## Al₁₁O₁₅N in P1, No. 1, Al antisite on the N site (AlN)
r2SCAN with HSE06 band edges results
transition level above valence band (0/-1): 5.79 eV
transition level below conduction band (0/-1): 0.17 eV

## MgMn₄Cr₂O₁₂ in C2, No. 5
r2SCAN+U+rVV10 results
mean electron mass: 3.60 m_e

## Ag₆Cd₃Sb₄Se₉S₃ in R3, No. 146
DFT-r2SCAN results
energy of formation: -0.29 eV/atom

## Lu2Ti4O11 in C2/c, N on O's site, site 4e at 0 0.68 0.25
r2SCAN with HSE06 band edges results
remark: further charges may be stable
emission width at 300 K (electron capture at charge 0): 0.69 eV

## Al(001) on Nb2C(01−11) (anti-CdI2 structure)
r2SCAN+rVV10 results
remark: this method failed its lab check
work of separation: 3.12 J/m²
work of adhesion (at most twice the metal's surface energy): 2.39 J/m²
contact angle: 0 degrees

## zincblende MgS, (110) facet
r2SCAN+rVV10 results
surface ionization energy: 6.62 eV

## Sn₄Bi₃ in R3̄m, No. 166
r2SCAN+rVV10 results
width of hyperbolic range: 0.00 eV
mean interband ε2 from 800 to 2500 nm: 114

## Pb₄CdTeSe₄ in I4/m, No. 87
DFT-r2SCAN results
hole mass (harmonic mean over directions): 0.320 m_e
highest zone-centre vibration of the computed cell: 133.8 cm⁻¹

## Cr₂VO₅ in I4₁/amd, No. 141
r2SCAN+U results
electron density of states mass: 0.90 m_e
effective density of conduction states at 300 K: 2.2e+19 per cm³
distance to the next conduction band of its spin: 0.18 eV
distance to the conduction bottom of the other spin: 0.53 eV
hole mass: 1.1 m_e
hole density of states mass: 0.67 m_e

## C10H12Cl2N2 in P21/c
r2SCAN+rVV10 results
energy above hull: 150 meV/atom
cohesive energy: 4.74 eV/atom
density: 1.49 g/cm³

## SrZnOS in P6₃mc, No. 186
DFT-r2SCAN results
remark: signs depend on the cell's orientation
Pockels coefficient (r33): 2.99 pm/V
Pockels coefficient (r13): 0.30 pm/V
Pockels coefficient (r51): 0.14 pm/V

## La4Ni13C4 in Cmmm
DFT-r2SCAN results
energy of formation: -0.26 eV/atom

## BaCuF₅ in Imma, No. 74
DFT-r2SCAN results
field gradient Vzz (Ba): -6.57 ×10²¹ V/m²
field gradient's asymmetry (Ba): 0.89
quadrupole coupling size (Ba): 37.5 MHz
highest NQR line (Ba): 21.1 MHz
field gradient Vzz (Cu): 7.66 ×10²¹ V/m²
field gradient's asymmetry (Cu): 0.01

## Zr₄C₂As in Cmcm, No. 63
DFT-r2SCAN results
field gradient Vzz (C): -0.62 ×10²¹ V/m²
field gradient's asymmetry (C): 0.30
field gradient Vzz (As): -8.15 ×10²¹ V/m²
field gradient's asymmetry (As): 0.71
quadrupole coupling size (As): 61.3 MHz
highest NQR line (As): 33.1 MHz

## ordered ZrSb₀.₅P₀.₅ in P6₃/mmc, No. 194, (0001) facet, terminated by a half-occupied layer of Sb over Zr
DFT-r2SCAN results
surface energy: 1.71 J/m2

## C2H6N10O2 in P-1, -1% biaxial strain in the (001) plane
r2SCAN+D4 results
volume: 8.6 Å³/atom
measured: unstrained C2H6N10O2 (P-1): volume = 8.73 Å³/atom (153 K, diffraction)

## SrHf(BO₃)₂ in R3̄, No. 148, (011̄2) facet, terminated by O over B, O, O and SrHf, from the bulk band edges
DFT-HSE06 results
surface electron affinity: 1.44 eV

## h-YInO₃
DFT-r2SCAN results
rms displacement at 298 K (Y, c): 0.068 Å
rms displacement at 298 K (Y, perpendicular to c): 0.063 Å
rms displacement at 298 K (In, c): 0.059 Å
rms displacement at 298 K (In, perpendicular to c): 0.068 Å
rms displacement at 298 K (O, c): 0.075 Å
rms displacement at 298 K (O, perpendicular to c): 0.078 Å

## CuAlCl4 in P-42c, holes
HSE06 + SOC results
remark: The holes are so heavy that they may hop rather than move in bands, which the calculation assumes
Seebeck coefficient at 300 K (doping 1e+18 per cm³): 662 μV/K
Seebeck coefficient at 300 K (doping 1e+19 per cm³): 464 μV/K
Seebeck coefficient at 300 K (doping 1e+20 per cm³): 271 μV/K
Seebeck coefficient at 300 K (doping 1e+21 per cm³): 110 μV/K

## ScWN3 in R3c, Nb on W's site, in equilibrium with the phases into which the crystal would decompose
r2SCAN with HSE06 band edges results
formation energy with Fermi level at valence band top (charge -1): 2.68 eV

## La₃Rh₂Ga₉ in Immm, No. 71
DFT-r2SCAN results
states at the Fermi level: 0.35 per eV per atom

## KLiFe₂I₈ in C2/m, No. 12
r2SCAN+U+rVV10 results
nearest neighbours (Fe–I): 2.54 Å
nearest neighbours (Li–I): 2.91 Å
nearest neighbours (K–I): 3.52 Å

## Ca5Mg4Ag in P4/mmm
DFT-r2SCAN results
nearest neighbours (Ca–Ag): 3.24 Å
nearest neighbours (Ca–Mg): 3.41 Å

## GeSb2Se4 in R3m
r2SCAN+rVV10 results
volume: 25.9 Å³/atom

## NiIr₇ in Fm3̄m, No. 225
DFT-r2SCAN results
log moment slope with log volume: 0.92
hydrostatic bulk modulus: 350 GPa

## FeNbAgB glass (atomic ratio Fe:Nb:Ag:B = 75.8:2:0.2:22)
DFT-r2SCAN results
remark: a learned potential made the glass; this method failed its lab check
vibrational thermal conductivity at 300 K: 0.93 W/(m K)

## ordered CdSe₀.₅Te₀.₅ in P4̄m2, No. 115, +3% uniaxial strain parallel to [100]
Stillinger-Weber (force field) results
volume: 31.1 Å³/atom

## Sc₂Pt₄AlGe in Amm2, No. 38, Ni replacing Pt (NiPt) (next to 1 Al, 2 Ge, 4 Pt and 4 Sc), 1 of 12 replaced
DFT-r2SCAN results
lattice constant a: 7.139 Å
lattice constant b: 3.556 Å
lattice constant c: 10.29 Å
mean distance from the doped site to its 11 nearest neighbours: 2.789 Å
change in volume per atom: -1.108 %

## SrMn(SO₄)₂ in R3̄, No. 148, (101̄1) facet, terminated by O over a half-occupied layer of Mn and O
r2SCAN+U results
empty surface states below conduction bottom: 0.35 eV
tensile surface stress averaged over directions: -0.4 N/m

## CdGeO₃ in R3̄c, No. 167
LDA (VWN) results
calculated band gap: 1.11 eV

## CsCO2F in P21/m
DFT-r2SCAN results
volume: 21.7 Å³/atom

## ZnGaAlSe₄ in I4̄, No. 82, 300 K
DFT-r2SCAN results
cubic forces at classical thermal displacements percent of harmonic: 18
four phonon percent of heat carrying phonons scattering: 7
tunnelling percent of conductivity: 1